Calculated properties

When Ni₂TiGa (P6₃/mmc) is calculated with DFT-r2SCAN, the formation energy is -0.47 eV per atom. Measurements on Ni2TiGa (Fm-3m) find a formation enthalpy of -170 kJ/mol (by high-temperature direct reaction calorimetry). We ran HSE06+D3(BJ) on In₂Ga₂Se₃Te (Cm) (biaxial ε∥ = +2%, (100) plane) (remark: without LO-TO splitting) and found that its highest zone-center phonon frequency is 289 cm⁻¹. When the TiC (100) (Fm-3m)/NiO (100) (Fm-3m) interface is calculated with r2SCAN+rVV10 (remark: this method failed a lab check: work of separation), the work of separation is 3.12 J/m². We ran DFT-r2SCAN on Ag₃Sn₅P₆ (I-43m) and found that its density is 5.62 g/cm³, its energy above competing phases is 19 meV/atom and its cohesive energy is 3.27 eV/atom. We ran DFT-r2SCAN on MnCu5Al6 (Immm) and found that its field gradient Vzz (Mn) is 1.78 ×10²¹ V/m², its field gradient's asymmetry (Mn) is 0.76, its quadrupole coupling size (Mn) is 14.2 MHz and its highest NQR line (Mn) is 3.90 MHz. We ran DFT-PBEsol on CaScAl₆ (P4/mmm) (biaxial ε∥ = +1.5%, (001) plane) and found that its volume is 18.5 Å³ per atom. When P63/mmc TaS2(0001) on Pm-3m BaSnO3(100) is calculated with r2SCAN+rVV10 with HSE06 band edges (remark: this method failed a lab check: a barrier's change between two metals on one substrate), the electron barrier is 1.67 eV and the hole barrier is 0.919 eV. When the Na0.5K0.5SbO3–BaTiO3 heterointerface on a (001) Na0.5K0.5SbO3 substrate is calculated with a dielectric-dependent hybrid with spin–orbit coupling (remark: this method failed a lab check: barrier for electrons), the electron barrier from the first layer into the second is 1.571 eV. We ran r2SCAN+rVV10 on AgInTe₂ (Pna2₁) and found that its field gradient Vzz (Ag) is 1.12 ×10²¹ V/m², its field gradient's asymmetry (Ag) is 0.79, its field gradient Vzz (In) is -0.94 ×10²¹ V/m², its field gradient's asymmetry (In) is 0.65, its quadrupole coupling size (In) is 17.5 MHz and its highest NQR line (In) is 2.81 MHz. We ran DFT-r2SCAN on SrMgPt₄ (F-43m) and found that its states at the Fermi level per eV per atom of its element (Sr 4d) is 1.09 and its states at the Fermi level per eV per atom of its element (Pt 5d) is 0.95. When SrSbAsO₆ (P312) is calculated with DFT-r2SCAN (remark: signs depend on the cell's orientation), the second-harmonic coefficient (d22) is 1.29 pm/V. We ran DFT-r2SCAN on Na₂ZnSbH (P2₁/m) and found that its field gradient Vzz (Zn) is 14.6 ×10²¹ V/m², its field gradient's asymmetry (Zn) is 0.19, its quadrupole coupling size (Zn) is 43.1 MHz, its highest NQR line (Zn) is 12.8 MHz, its field gradient Vzz (Sb) is 8.96 ×10²¹ V/m² and its field gradient's asymmetry (Sb) is 0.31. When SiGeO₄ (P2₁) (superlattice with 4/4 periodicity) is calculated with DFT-r2SCAN, the hole mass (harmonic mean over directions) is 3.240 m_e. We ran DFT-r2SCAN on Cd₂ZnPuO₆ (R3) and found that its electron density of states mass is 30 m_e, its effective density of conduction states at 300 K is 4.2e+21 per cm³, its distance to the next conduction band of its spin is 0.00 eV, its hole mass is 4.6 m_e, its hole density of states mass is 8.6 m_e and its effective density of valence states at 300 K is 6.3e+20 per cm³. When PdAu₄Zn₃ (I4/mmm) is calculated with DFT-r2SCAN, the permittivity at 633 nm (ε1) is -15 and the permittivity at 633 nm (ε2) is 11. When Sr₃Ca₂Mg₄ (P-3m1) is calculated with DFT-r2SCAN, the states at the Fermi level per eV per atom of its element (Sr 4d) is 1.31 and the states at the Fermi level per eV per atom of its element (Ca 3d) is 0.66. We ran r2SCAN with spin–orbit coupling on conduction electrons in elpasolite Rb₂NaAlF₆ (Fm-3m) and found that its Seebeck coefficient at 900 K (doping 1e+18 per cm³) is -546 μV/K, its Seebeck coefficient at 900 K (doping 1e+19 per cm³) is -349 μV/K and its Seebeck coefficient at 900 K (doping 1e+20 per cm³) is -165 μV/K. When LaPtAuGa₂ (P4/nmm) is calculated with PBEsol with spin–orbit coupling, the electron phonon coupling lambda is 0.73, the three lowest branches share of lambda is 33 %, the superconducting temperature is 2.4 K, the superconducting temperature anisotropic is 2.4 K, the superconducting temperature by McMillan's formula is 2.6 K and the superconducting temperature by Allen and Dynes formula is 2.7 K. We ran DFT-r2SCAN on CaB₁₂H₁₂ (C2/c) (remark: elastically unstable) and found that its elastic constant (C46) is 1.7 GPa. When Ti₂SiAsTe₂ (P-4m2) is calculated with r2SCAN+D3(BJ), the bulk modulus is 55 GPa. When Y₂Fe₂Ga (Immm) is calculated with DFT-PBEsol, the lowest optical phonon at the zone centre (negative if imaginary) is 99.77 cm⁻¹. When SnSi₃Ge₄ (R3m) is calculated with BLYP, the volume is 25.4 Å³ per atom. When Sn5SiN8 (R-3m) (on the lattice of Sn5GeN8) is calculated with DFT-r2SCAN, the mean distance to the nearest neighbour is 2.048 Å and the mean distance from the Si site to its 6 nearest neighbours is 2.009 Å. We ran r2SCAN shifted to the HSE06 gap on ZnSbBO₅ (C2/c) and found that its refractive index at long wavelengths is 1.85, its electronic permittivity is 3.42, its refractive index at 589 nm is 1.88, its birefringence at long wavelengths is 0.061, its birefringence at 589 nm is 0.063 and its Abbe number is 50. We ran r2SCAN+rVV10 on InTeCl (P2₁/c) (remark: without LO-TO splitting) and found that its highest zone-center phonon frequency is 303 cm⁻¹. When BaSbO₂Cl (Cmcm) is calculated with DFT-r2SCAN, the mean Bader basin volume (Ba) is 24.7 Å³, the mean Bader basin volume (Sb) is 20.3 Å³, the mean Bader basin volume (O) is 14.7 Å³ and the mean Bader basin volume (Cl) is 30.8 Å³. When Eu2BN2Br (R-3m) (at 600 K) is calculated with DFT-r2SCAN, the frequency below which heat is carried (50%) is 55 cm-1 and the frequency below which heat is carried (90%) is 91 cm-1. When ZnAlOx glass (Zn:Al = 72:28) is calculated with DFT-r2SCAN (remark: a learned potential made the glass), the static dielectric constant is 10.764. When Pd₄BiAs₂ (P4₂/mnm) is calculated with DFT-r2SCAN, the volume is 17.8 Å³ per atom. We ran r2SCAN+rVV10 on AlTaOx glass (Al:Ta = 73:27) (remark: a learned potential made the glass) and found that its density is 4.98 g/cm³. We ran r2SCAN+rVV10 on C₁₆H₁₄N₄NiO₆S₄ (P-1) and found that its electrons per atom (filled shells, Ni 3d) is 8.7, its band centre from the valence band top (filled shells, Ni 3d) is -1.10 eV, its electrons per atom (filled shells, C 2p) is 2.4, its band centre from the valence band top (filled shells, C 2p) is -6.05 eV, its electrons per atom (filled shells, O 2p) is 4.5 and its band centre from the valence band top (filled shells, O 2p) is -4.91 eV. When MgCd₂O₃ (Cc) is calculated with DFT-r2SCAN, the vibrational free energy (50 K) is 56 meV/atom, the vibrational free energy (100 K) is 53 meV/atom, the vibrational free energy (200 K) is 40 meV/atom, the vibrational free energy (298 K) is 19 meV/atom, the vibrational free energy (600 K) is -83 meV/atom and the vibrational free energy (1000 K) is -275 meV/atom.